Calculated properties

PBEsol run on tetragonal HfSiS [P4/nmm] finished: mean linear thermal expansion coefficient at 300 K = 7.755 10⁻⁶/K, mean Grüneisen parameter at 300 K = 1.526, heat capacity at constant pressure at 300 K = 66.57 J/(mol K), entropy at 298.15 K = 74.58 J/(mol K)
PET-OMAD-S (machine-learned potential) run on B1 PbSe finished: mean linear thermal expansion coefficient at 300 K = 22.14 10⁻⁶/K, mean Grüneisen parameter at 300 K = 2.206, heat capacity at constant pressure at 300 K = 51.38 J/(mol K), entropy at 298.15 K = 105.36 J/(mol K); vs experimental value: linear thermal expansion coefficient = 19 10⁻⁶/K (298 K), Grüneisen parameter = 2 (powder, 298 K, thermodynamic), heat capacity = 50.3 J/(mol K) (NaCl type, 300 K), standard entropy = 24.48 cal/(mol K) (clausthalite, 298 K)